Computed values

HSE06 hybrid DFT predicts that cubic Mo₄GaS₈ has a calculated minimum direct band gap of 1.10 eV.

r2SCANh predicts that ZnSc2Se4 (Pnma) has a calculated minimum direct band gap of 2.11 eV, a calculated SOC-corrected band gap of 1.97 eV, a theoretical density of 4.71 g/cm³ and a signed distance to the hull of all other phases (positive above) of 35 meV/atom. In the lab, ZnSc2Se4 (Fd-3m) shows a band gap of 1.33 eV (powder, band-to-band photoluminescence peak).

HSE06 hybrid DFT gives A-site-ordered perovskite Fe₄Cu₃NdO₁₂ (remark: 4f levels left out) a calculated minimum direct band gap of 2.11 eV.

HSE06 hybrid DFT gives Ba2BiV3O11 (P21/c) a calculated minimum direct band gap of 4.46 eV, a calculated SOC-corrected band gap of 4.11 eV and a calculated lowest direct bandgap including spin-orbit interaction of 4.16 eV.

HSE06 hybrid DFT gives BaK₂Sb₂O₇ (I4/mmm) a calculated minimum direct band gap of 2.07 eV.

HSE06 hybrid DFT gives GeSbTe3 (R-3) a calculated minimum direct band gap of 0.54 eV.

HSE06 hybrid DFT predicts that CsAsH (C2/m) has a calculated minimum direct band gap of 1.30 eV and a calculated SOC-corrected band gap of 1.31 eV.

HSE06 hybrid DFT gives RbCuZrTeSe2 (Cmcm) a calculated minimum direct band gap of 0.43 eV, a calculated SOC-corrected band gap of 0.34 eV and a calculated lowest direct bandgap including spin-orbit interaction of 0.34 eV.

HSE06 hybrid DFT gives FrTbTe2 (R-3m) (remark: 4f levels left out) a calculated minimum direct band gap of 2.36 eV, a calculated SOC-corrected band gap of 1.55 eV and a calculated lowest direct bandgap including spin-orbit interaction of 2.04 eV.

HSE06 hybrid DFT predicts that C₁₀H₁₇N₃O₅ (P-1) has a calculated minimum direct band gap of 4.67 eV and a calculated SOC-corrected band gap of 4.64 eV.

HSE06 hybrid DFT gives ZnBa₃O₄ (R-3c) a calculated minimum direct band gap of 3.50 eV and a calculated SOC-corrected band gap of 3.47 eV.

HSE06 hybrid DFT gives In₂Cd₃F₈ (C2/m) a calculated minimum direct band gap of 2.69 eV and a calculated SOC-corrected band gap of 2.49 eV.

HSE06 hybrid DFT predicts that WNi₂ZnO₆ (R3) has a calculated minimum direct band gap of 3.81 eV and a calculated SOC-corrected band gap of 3.65 eV.

HSE06 hybrid DFT predicts that TlKO (C2/m) has a calculated minimum direct band gap of 2.53 eV, a calculated SOC-corrected band gap of 1.84 eV and a calculated lowest direct bandgap including spin-orbit interaction of 2.52 eV.

r2SCAN+U gives calcium-ferrite-type Co₂CaO₄ a calculated minimum direct band gap of 2.16 eV.

r2SCAN+rVV10 gives CuLaSiTe₄ (Ama2) a calculated minimum direct band gap of 0.53 eV.

HSE06 hybrid DFT predicts that ScYSe₃ (Cmcm) has a calculated minimum direct band gap of 1.42 eV and a calculated SOC-corrected band gap of 0.85 eV.

HSE06 hybrid DFT gives HfCdCsF₇ (Cmcm) a calculated minimum direct band gap of 7.44 eV, a calculated SOC-corrected band gap of 7.38 eV and a calculated lowest direct bandgap including spin-orbit interaction of 7.44 eV.

HSEsol gives cubic dysprosium oxide (remark: 4f levels left out) a calculated minimum direct band gap of 5.49 eV. In the lab, it shows a band gap of 4.9 eV (optical edge).

HSE06 hybrid DFT gives V₂ZrNa₃Se₆ (C2/m) a calculated minimum direct band gap of 1.31 eV.

HSE06 hybrid DFT gives C₁₁H₈Br₃O₇Re (P-1) a calculated minimum direct band gap of 2.68 eV, a calculated SOC-corrected band gap of 2.65 eV and a calculated lowest direct bandgap including spin-orbit interaction of 2.66 eV.

r2SCAN0 predicts that cesium lithium sulfate (Pnma) has a calculated minimum direct band gap of 8.34 eV.

HSE06 hybrid DFT gives Cs3Bi (Fm-3m) a calculated minimum direct band gap of 1.40 eV.

r2SCAN+rVV10 predicts that ThCs₂S₃ (C2/m) has a calculated minimum direct band gap of 3.21 eV and a calculated SOC-corrected band gap of 3.00 eV.